Q: What does r²SCAN give for Hf4NiPt (space group I422)?
A: The imaginary dielectric function ε_2 (interband only) at 0.5 eV is 122, the imaginary dielectric function ε_2 (interband only) at 0.75 eV is 87, the imaginary dielectric function ε_2 (interband only) at 1 eV is 57, the imaginary dielectric function ε_2 (interband only) at 1.25 eV is 39, the imaginary dielectric function ε_2 (interband only) at 1.5 eV is 29 and the imaginary dielectric function ε_2 (interband only) at 2 eV is 19.

Task: estimate the r²SCAN result for AlCoCe3S7 (space group P63).
Answer: local magnetic moment on Ce 0.89 μB and local magnetic moment on Co 2.21 μB

Q: What does r2SCAN+SOC give for p-type conduction in HfSrSiO5 (space group C2/c)?
A: The max. power factor/τ (T = 300 K) is 30 ×10¹⁰ W/(m K² s), the max. power factor/τ (T = 600 K) is 37 ×10¹⁰ W/(m K² s) and the max. power factor/τ (T = 900 K) is 38 ×10¹⁰ W/(m K² s).

Task: estimate the r²SCAN result for CaCu2O4 (space group I41/a) (at 300 K).
Answer: 3rd-order/2nd-order force ratio in percent for thermal displacements with classical statistics 15, percentage share of four-phonon interactions in the scattering of heat-conducting phonons 4 and percentage of κ_lat carried by phonon coherences 2

Q: What does r²SCAN give for Al5Ru6Nb (space group Cmmm)?
A: The V/N is 13.7 A^3/atom.

Q: What does r²SCAN give for O 1s core electrons in V2MgO4 (space group I41/a) (reference: IrO2, in space group 136)?
A: The binding energy below the valence band edge is 530.27 eV, the chemical shift of the core level is 0.27 eV, the initial-state contribution to the core-level shift is -1.02 eV and the final-state contribution to the core-level shift is 1.29 eV.

Q: What does HSE give for USm2O6 (space group Immm) (remark: 4f levels left out)?
A: The calculated direct band gap is 3.20 eV, the calculated band-gap energy (incl. SOC) is 2.99 eV and the calculated direct band gap with SOC is 3.08 eV.

In the lab, SiO2 (C2221) shows a volume of 15.08 Å³/atom (diffraction).
Q: What does HSE give for orthorhombic tridymite (SiO2) (space group C2221)?
A: The V/N is 15.5 A^3/atom.

Q: What does r²SCAN give for AuMg3Ca4 (space group P4/mmm)?
A: The Ca 3d PDOS at E_F (states/eV/Ca atom) is 0.81 and the Au 5d PDOS at E_F (states/eV/Au atom) is 0.048.

Task: estimate the PBEsol+SOC result for VSc3N4 (space group Cmmm).
Answer: DOS near E_F (about ±0.2 eV) 0.396 states/eV per atom, maximum local spin moment 0.830 μB and maximum absolute site-resolved orbital moment m_orb 0.021 μB

Task: estimate the GGA-PBEsol result for Ga2In4P3As3 (space group P3m1) (remark: doubtful: differences from other cells or methods may come from unequal k-meshes, smearings or other settings; without LO-TO splitting).
Answer: top zone-centre optical mode 351 cm^-1

Task: estimate the r2SCAN+U+rVV10 result for ordered TiI1.5Cl1.5 (space group Pm).
Answer: DOS effective mass m_d* of the conduction band 11 mₑ, conduction band effective density of states N_c at 300 K 9.5e+20 cm⁻³, separation between the lowest conduction band and the next one of the same spin 0.00 eV, m_h* 3.7 mₑ, DOS effective mass m*_DOS (holes) 6.3 mₑ and N_V (300 K) 3.9e+20 cm⁻³

Task: estimate the r2SCAN+D3(BJ) result for SnZrSe4 (space group P-1).
Answer: V/N 26.1 A^3/atom

Task: estimate the r2SCAN+rVV10 result for Fm-3m Au(111) on Fm-3m K2Pt(111) (remark: this method failed a lab check: work of separation).
Answer: ideal work of separation (W_sep) 0.95 J m⁻²

Q: What does r2SCAN with HSE06 band edges give for a zinc monovacancy in ZnBa3ON2 (space group P4/mmm) (at the chemical potential limit most favorable to the defect)?
A: The E_form (E_F at midgap) is 0.10 eV.

Q: What does r2SCAN+rVV10 give for P63/mmc AuSn(0001) on Fd-3m C(111)?
A: The closest atomic contact across the interface is 2.32 angstrom.

Task: estimate the GGA-PBEsol result for Ni2Cu2Al (space group I4/mmm) (-2% biaxial strain in the (001) plane).
Answer: lowest zone-center optical phonon frequency (negative if imaginary) 159.2 cm^-1

Task: estimate the HSE06+D3(BJ) result for NbMo2WSe8 (space group P3m1).
Answer: calculated band gap 0.00 eV

Q: What does HSE give for V2U2O11 (space group P21/c)?
A: The calculated band gap is 4.21 eV.

Task: estimate the r²SCAN result for CuCo2Sc3 (space group P4/mmm).
Answer: ΔH_f -0.30 eV/atom

Q: What does r2SCAN+SOC give for CdK4O3 (space group Cc)?
A: The spin splitting of the valence band is 3 meV and the spin splitting of the conduction band is 0.00 meV.

Task: estimate the GGA-PBEsol result for Al2Ir2FeMnSc2 (space group P-4m2).
Answer: DOS near E_F (about ±0.2 eV) 0.638 states/eV per atom, spin polarization ratio near the Fermi energy -50.76 %, maximum local spin moment 2.935 μB, magnetocrystalline anisotropy per atom (positive favours an easy axis over an easy plane) 0.086 meV atom⁻¹, magnetocrystalline anisotropy constant K (K > 0 for an easy axis) 0.959 MJ/m³ and orbital magnetic moment of the most magnetic element 0.085 μB

Q: What does MACE-MPA-0 (machine-learned potential) give for the Pt2YBaP2 (11-20) surface (space group P-3m1) (4.1-Å-thick slab)?
A: The surface energy σ is 0.99 J m⁻².

Task: estimate the HSE result for the Na2O2 (10-11) surface (space group P-62m) (terminated by a half layer of Na over Na and O, from the bulk band edges).
Answer: valence band maximum below the vacuum level 3.75 eV